Computed values

## tetragonal Cs₂WBr₂Cl₄ (I4/mmm, no. 139)
r2SCAN+U+rVV10 results
mean atomic volume: 31.2 Å3/atom

## tetragonal LaMn₄Si₂ (P4₂/mnm, no. 136)
r2SCAN meta-GGA results
mean atomic volume: 17.4 Å3/atom

## MgAlInSe4 (Imma)
r2SCAN meta-GGA results
mean atomic volume: 24.1 Å3/atom

## rhombohedral BaReF₆ (R3̄, no. 148)
r2SCAN meta-GGA results
mean atomic volume: 23.1 Å3/atom

## monoclinic Ba₂CeThS₆ (P2₁/c, no. 14)
r2SCAN+rVV10 results
mean atomic volume: 28.9 Å3/atom

## Zr2Nb2Ge3 (C2/m)
PET-OMat-S (machine-learned potential) results
mean atomic volume: 18.7 Å3/atom

## trigonal Co₂SnSi₂ (P3̄m1, no. 164)
r2SCAN meta-GGA results
mean atomic volume: 13.8 Å3/atom

## hexagonal Sc₃Zr₃CuTe₂ (P6̄2m, no. 189)
r2SCAN meta-GGA results
mean atomic volume: 21.3 Å3/atom

## monoclinic CsTi₂Br₉ (P2/c, no. 13)
r2SCAN+rVV10 results
mean atomic volume: 30.8 Å3/atom

## monoclinic Rh₂ZrO₅ (C2/c, no. 15)
r2SCAN meta-GGA results
mean atomic volume: 11.5 Å3/atom

## trigonal BaZn₂SnCl₈ (P3̄, no. 147)
r2SCAN+rVV10 results
mean atomic volume: 26.8 Å3/atom

## trigonal Ti₃Re₈Al (P3m1, no. 156)
PET-OMat-S (machine-learned potential) results
mean atomic volume: 16.4 Å3/atom

## W4Nb3 (I4/mmm)
mBEEF results
mean atomic volume: 16.2 Å3/atom

## orthorhombic Hf₂ZrGa₃ (Cmmm, no. 65), biaxially strained by +1.5% in the (001) plane
MACE-MPA-0 (machine-learned potential) results
mean atomic volume: 18.9 Å3/atom

## tetragonal Na₅Co₂S₅ (I4mm, no. 107)
r2SCAN meta-GGA results
mean atomic volume: 20.7 Å3/atom
experiment: volume = 21.71 Å³/atom (diffraction)

## BaCuO2 (P63/mmc)
r2SCAN+U results
mean atomic volume: 22.0 Å3/atom